{"compound": "BiMgPbH", "space_group": "P4/nmm, tetragonal", "method": "LDA", "remark": "doubtful: it includes the strain energy of another functional's geometry", "enthalpy of formation [eV per atom]": 0.04}
{"compound": "Hg2Li2RbCsS4", "space_group": "Cmm2, orthorhombic", "method": "vdW-DF3-opt2", "enthalpy of formation [eV per atom]": -1.00}
{"compound": "Rb3TiBr6", "space_group": "P21/c", "method": "r²SCAN+U+rVV10", "enthalpy of formation [eV per atom]": -1.78, "expt.": "Rb3TiBr6 (phase not stated): formation enthalpy -455.1 kcal/mol"}
{"compound": "Ga5Al3Se5S3", "space_group": "P3m1", "method": "HSE06+D3(BJ)", "remark": "doubtful: it includes the strain energy of another functional's geometry", "enthalpy of formation [eV per atom]": -0.78}
{"compound": "IrMn3Hf2", "space_group": "R-3m, rhombohedral", "method": "r²SCAN", "enthalpy of formation [eV per atom]": -0.49}
{"compound": "MoMg2O4", "space_group": "C2/c, monoclinic", "method": "GGA-PBEsol", "enthalpy of formation [eV per atom]": -2.11}
{"compound": "CaV0.25Sc1.75O4", "space_group": "P21/c, monoclinic", "system": "randomly mixed alloy", "method": "r²SCAN+U", "enthalpy of formation [eV per atom]": -3.65}
{"compound": "NiW2C2", "space_group": "Imm2, orthorhombic", "method": "r²SCAN", "enthalpy of formation [eV per atom]": -0.06}
{"compound": "Sc2Ge2O7", "space_group": "P21/c", "method": "r²SCAN", "enthalpy of formation [eV per atom]": -2.74}
{"compound": "AlSiCN", "space_group": "P3m1", "method": "r²SCAN", "enthalpy of formation [eV per atom]": -0.93}
{"compound": "InBiCa2S5", "space_group": "Cmc21, orthorhombic", "method": "HSE", "enthalpy of formation [eV per atom]": -1.23}
{"compound": "Ni4LaGe2", "space_group": "R-3m, rhombohedral", "method": "r²SCAN", "enthalpy of formation [eV per atom]": -0.46}
{"compound": "Bi2Cd", "space_group": "P21/c, monoclinic", "method": "r²SCAN+rVV10", "enthalpy of formation [eV per atom]": 0.07}
{"compound": "TlH2AsO4", "space_group": "Fdd2, orthorhombic", "method": "r²SCAN", "enthalpy of formation [eV per atom]": -1.18}
{"compound": "Pb2Si", "space_group": "Imma, orthorhombic", "method": "MACE-MPA-0 (machine-learned potential)", "enthalpy of formation [eV per atom]": 0.28}
{"compound": "YGaK2O4", "space_group": "P2/m, monoclinic", "method": "HSE", "enthalpy of formation [eV per atom]": -2.20}
{"compound": "PdPt2LaSi2", "space_group": "P-3m1, trigonal", "method": "MACE-MPA-0 (machine-learned potential)", "enthalpy of formation [eV per atom]": -0.97}
{"compound": "Pt3Y", "space_group": "P63/mmc, hexagonal", "method": "r²SCAN", "enthalpy of formation [eV per atom]": -1.03, "expt.": "Pt3Y (Pm-3m): formation enthalpy -347.6 kJ/mol (direct synthesis calorimetry)"}
{"compound": "YIr2Si2", "space_group": "P4/nmm", "method": "r²SCAN", "enthalpy of formation [eV per atom]": -1.15}
{"compound": "MoO2Br2", "space_group": "Cc, monoclinic", "system": "no spin", "method": "r²SCAN+D4", "enthalpy of formation [eV per atom]": -1.43, "expt.": "MoO2Br2 (phase not stated): formation enthalpy -150.4 kcal/mol, or -1.304 eV/atom (298 K)"}
{"compound": "GaCu8Ca3", "space_group": "R3m, rhombohedral", "method": "r²SCAN", "enthalpy of formation [eV per atom]": -0.09}
{"compound": "GdPdBi", "space_group": "F-43m", "method": "revPBE", "enthalpy of formation [eV per atom]": -0.93}
{"compound": "Pd2Ni5", "space_group": "Ibam, orthorhombic", "method": "r²SCAN", "enthalpy of formation [eV per atom]": 0.10}
{"compound": "Zn2Pd8Mn", "space_group": "Immm, orthorhombic", "method": "r²SCAN", "enthalpy of formation [eV per atom]": -0.33}